DFT results

formula; symmetry; system; method; remark; calculated band gap [eV]; observed
Ag₂SnTe₃; Cmc2₁; -; r2SCAN+rVV10; -; 0.24; Ag2SnTe3 (phase not stated): band gap 0.08 eV (electrical)
kesterite Cu₂ZnGeS₄; I4̄; -; PBE0; -; 2.69; band gap 2.11 eV (10 K, optical transmission)
YAu7Zn5; Imm2; -; DFT-r2SCAN; -; 0.00; -
MgB4; Pnma; -; revPBE+D3; -; 0.38; -
MgS; F4̄3m; -; DFT-HSE06; -; 4.57; -
K₂WF₆; P6̄2m; -; DFT-HSE06; -; 0.00; -
ScGa₂AlO₆; R3̄; -; GW (G0W0@HSE06); -; 6.60; -
Cs₃Pr₂NdSe₆; C2/m; -; DFT-HSE06; 4f levels left out; 2.57; -
Zn₃Ga₃Si₂TaO₁₄; P321; lattice fixed to that of Zn₃Al₃Si₂TaO₁₄; DFT-HSE06; -; 4.80; -
Ag₂CuNiO₄; P2/m; -; DFT-HSE06; -; 0.00; -
Sr₆N₃Br₂F; P3̄m1; -; DFT-HSE06; -; 2.69; -
In2AlN3; I-4m2; +0.75% biaxial strain in the (001) plane; evGW0@PBEsol; -; 1.21; -